Simulation summary

NiIr2Cu21 (P2/m) was studied in DFT (r2SCAN), where its cell volume per atom equals 11.7 Å^3/atom.

Within DFT (r2SCAN), CeFe₄Sb₁₂ (#204) is found to have a cell volume per atom of 22.4 Å^3/atom.

Within vdW-DF2, Co2NbGe2 (I4/mmm) is found to have a cell volume per atom of 15.1 Å^3/atom.

Within r²SCAN+rVV10, BaGa2Se4 (I422) is found to have a cell volume per atom of 28.5 Å^3/atom.

Sr₂InWO₆ (#14) was studied in r²SCAN+U, where its cell volume per atom equals 13.3 Å^3/atom.

Within DFT (r2SCAN), SrPd₂In₂ (#139) is found to have a cell volume per atom of 23.6 Å^3/atom.

Within DFT-PBEsol, KBrCl₂ (#194) is found to have a cell volume per atom of 39.6 Å^3/atom.

In₃AlO₆ (#187) (uniaxial [112̄0] strain of +0.8%) was studied in MACE-MPA-0 (machine-learned potential), where its cell volume per atom equals 12.7 Å^3/atom.

Within r²SCAN+D3, rock-salt RbI (Fm-3m) is found to have a cell volume per atom of 49.2 Å^3/atom. Experimentally, it has a volume of 49.47 Å³/atom (diffraction).

Within SOGGA, HfAlGe (#63) (+1.5% equibiaxial strain in (001)) is found to have a cell volume per atom of 17.5 Å^3/atom.

Within PET-OMat-S (machine-learned potential), Sn5Se7 (C2/m) is found to have a cell volume per atom of 28.2 Å^3/atom.

Pd6Au5As (Cmmm) was studied in DFT (r2SCAN), where its cell volume per atom equals 16.4 Å^3/atom.